First-principles data

Calculations on 1T-hafnium diselenide with r²SCAN+rVV10 yield an α_V/3 at 100 K of 10.5 ppm/°C, an α_V/3 at 200 K of 12.4 ppm/°C, an α_V/3 at 300 K of 12.9 ppm/°C, an α_V/3 at 400 K of 13.1 ppm/°C, an α_V/3 at 500 K of 13.1 ppm/°C and an α_V/3 at 700 K of 13.2 ppm/°C.
Calculations on α-vanadium pentoxide (Pmmn, #59) with r²SCAN+rVV10 yield an α_V/3 at 200 K of 11.7 ppm/°C, an α_V/3 at 300 K of 12.6 ppm/°C and an α_V/3 at 400 K of 13.0 ppm/°C. Experiment gives it a linear thermal expansion coefficient of 17.2 10⁻⁶/K (303 to 902 K, X-ray powder diffraction).
With r²SCAN, we obtain for Ca2Rh5B4 (Fmmm, #69) an α_V/3 at 1000 K of 9.9 ppm/°C and an α_V/3 at 1300 K of 10.0 ppm/°C.
With r²SCAN, we obtain for Lu6IrO12 (R-3, #148) an α_V/3 at 100 K of 3.9 ppm/°C, an α_V/3 at 200 K of 6.5 ppm/°C, an α_V/3 at 300 K of 7.8 ppm/°C, an α_V/3 at 400 K of 8.4 ppm/°C, an α_V/3 at 500 K of 8.8 ppm/°C and an α_V/3 at 700 K of 9.1 ppm/°C.
Calculations on LuAG (Lu3Al5O12) (Ia-3d, #230) with r²SCAN yield an α_V/3 at 100 K of 2.6 ppm/°C, an α_V/3 at 200 K of 5.2 ppm/°C, an α_V/3 at 300 K of 6.7 ppm/°C, an α_V/3 at 400 K of 7.5 ppm/°C, an α_V/3 at 500 K of 8.0 ppm/°C and an α_V/3 at 700 K of 8.5 ppm/°C. When it is measured, the linear thermal expansion coefficient is 9.3 10⁻⁶/K (garnet, single crystal).
Calculations on Cu2SiS3 (Cmc21, #36) with r²SCAN yield an α_V/3 at 100 K of 5.8 ppm/°C, an α_V/3 at 200 K of 9.8 ppm/°C, an α_V/3 at 300 K of 11.3 ppm/°C, an α_V/3 at 400 K of 11.9 ppm/°C, an α_V/3 at 500 K of 12.2 ppm/°C and an α_V/3 at 700 K of 12.5 ppm/°C.
With r²SCAN, we obtain for manganese gallium selenide (MnGa2Se4) (I-4, #82) an α_V/3 at 1000 K of 8.9 ppm/°C and an α_V/3 at 1300 K of 8.9 ppm/°C.
Calculations on Ga4V2O9 (P-3c1, #165) with r²SCAN+U yield an α_V/3 at 1000 K of 8.6 ppm/°C and an α_V/3 at 1300 K of 8.8 ppm/°C.
Calculations on scheelite-type hafnium germanate with r²SCAN yield an α_V/3 at 100 K of 1.7 ppm/°C, an α_V/3 at 200 K of 3.5 ppm/°C, an α_V/3 at 300 K of 4.7 ppm/°C, an α_V/3 at 400 K of 5.4 ppm/°C, an α_V/3 at 500 K of 5.8 ppm/°C and an α_V/3 at 700 K of 6.2 ppm/°C.
Calculations on La5Ru3Al2 (I213) with r²SCAN yield an α_V/3 at 100 K of 9.9 ppm/°C, an α_V/3 at 200 K of 11.6 ppm/°C, an α_V/3 at 300 K of 12.0 ppm/°C, an α_V/3 at 400 K of 12.1 ppm/°C, an α_V/3 at 500 K of 12.2 ppm/°C and an α_V/3 at 700 K of 12.3 ppm/°C.
Calculations on HgCdTe2 (P-4m2, #115) with r²SCAN+rVV10 yield an α_V/3 at 100 K of 1.8 ppm/°C, an α_V/3 at 200 K of 3.5 ppm/°C, an α_V/3 at 300 K of 3.9 ppm/°C, an α_V/3 at 400 K of 4.1 ppm/°C, an α_V/3 at 500 K of 4.1 ppm/°C and an α_V/3 at 700 K of 4.2 ppm/°C.
Calculations on Cu3Al (Pmmn, #59) with r²SCAN yield an α_V/3 at 1000 K of 15.6 ppm/°C.
With r²SCAN+rVV10, we obtain for 1T-zirconium disulfide (P-3m1, #164) an α_V/3 at 100 K of 9.2 ppm/°C, an α_V/3 at 200 K of 12.3 ppm/°C, an α_V/3 at 300 K of 13.3 ppm/°C, an α_V/3 at 400 K of 13.7 ppm/°C, an α_V/3 at 500 K of 13.9 ppm/°C and an α_V/3 at 700 K of 14.0 ppm/°C. In the lab, it shows a linear thermal expansion coefficient of 11.7 10⁻⁶/K (300 to 1273 K).
With r²SCAN, we obtain for columbite calcium metaniobate an α_V/3 at 100 K of 4.3 ppm/°C, an α_V/3 at 200 K of 7.2 ppm/°C, an α_V/3 at 300 K of 8.5 ppm/°C, an α_V/3 at 400 K of 9.2 ppm/°C, an α_V/3 at 500 K of 9.6 ppm/°C and an α_V/3 at 700 K of 10.0 ppm/°C.
With r²SCAN+rVV10, we obtain for 3R-niobium disulfide an α_V/3 at 1000 K of 8.6 ppm/°C and an α_V/3 at 1300 K of 8.4 ppm/°C.
Calculations on Fe3Co4Al (P4/mmm, #123) with r²SCAN yield an α_V/3 at 1000 K of 9.4 ppm/°C and an α_V/3 at 1300 K of 9.4 ppm/°C.